With DFT-r2SCAN, we obtain for BaPb(BO3)2 (space group R-3) a density of 5.59 g/cm³, an energy above competing phases of -9 meV/atom and a cohesive energy of 5.75 eV/atom.
Calculations on Mg2B (space group Pnma) with DFT-PBEsol yield a net magnetic moment of 0.00 μB per atom.
Calculations on antifluorite sodium sulphide (space group Fm-3m) (under an applied pressure of 2 GPa) with LDA (VWN) yield a calculated smallest direct gap of 2.517 eV.
With r2SCAN+rVV10, we obtain for Mn2Fe6O11 (space group C2/m) a formation energy of -1.74 eV per atom.
Calculations on ScMo2C3 (space group Immm) with DFT-r2SCAN yield a density of 7.03 g/cm³, a cohesive energy of 6.61 eV/atom and a states at Fermi level of 0.444 per eV per atom.
Calculations on ZnPt (space group P-6m2) with DFT-r2SCAN yield a lowest optical phonon at the zone centre (negative if imaginary) of 121.6 cm⁻¹, a resistivity from phonons at 300 K (in the basal plane) of 6.802 μΩ cm, a resistivity from phonons at 300 K (along c) of 4.528 μΩ cm, an electron-phonon coupling constant λ of 0.330 and an electrons' mean free path at 300 K of 15.13 nm.
With r2SCAN+rVV10, we obtain for Co3O2(BO3) (space group Pbam) a formation energy of -1.64 eV per atom.
With HSE06@PBE, we obtain for 2H-silicon carbide (space group P6_3mc) ((10-10) plane strained biaxially by +1%) a calculated smallest direct gap of 5.032 eV. In the lab, unstrained SiC (cubic, F-43m) shows a smallest direct gap of 6.0 eV (300 K).
Calculations on RbHI2 (space group I4/mcm) with r2SCAN+rVV10 yield a calculated least direct gap of 4.25 eV.
With PET-MAD-S 1.6+D3(BJ) (machine-learned potential), we obtain for ordered Mg0.5Hg0.5S (space group P-4m2) a shear modulus (Hill average) of 15.95 GPa, a Young's modulus (Hill average) of 43.90 GPa, an elastic constant C11 of 87.79 GPa, an elastic constant C12 of 39.81 GPa, an elastic constant C13 of 53.06 GPa and an elastic constant C33 of 64.66 GPa.
Calculations on silicon on a lattice site in a sheet of P (phosphorus) (site fraction 1/32) with DFT-r2SCAN yield a lattice constant a of 3.283 Å, a height between the outermost atoms of 1.349 Å, a mean distance from the doped site to its 3 nearest neighbours of 2.246 Å and a change in area per atom of 0.918 %.
With DFT-HSE06, we obtain for K2SrNb2O7 (space group I4/mmm) a calculated least direct gap of 3.50 eV, a density of 4.47 g/cm³ and an energy above competing phases of -31 meV/atom.
Calculations on Li7Pd2 (space group P-3m1) with DFT-r2SCAN yield a density of 3.24 g/cm³, an energy above competing phases of 6 meV/atom, a cohesive energy of 2.37 eV/atom and a states at Fermi level of 0.26 per eV per atom.
Calculations on ordered Zr0.5Ti0.5O2 (space group C2/m) with DFT-r2SCAN yield a calculated smallest direct gap of 3.857 eV. Experiment gives Zr0.5Ti0.5O2 (alloy, Pbcn) a band gap of 3.65 eV (diffuse reflectance at room temperature).
With DFT-r2SCAN, we obtain for TiMo2Pt (space group P4_2/mmc) a formation energy of -0.33 eV per atom.
Calculations on a 2D sheet of ZrAsBr (space group P3m1) (1 ML) with PBE+D3(BJ) yield a cleavage energy of 0.40 J/m².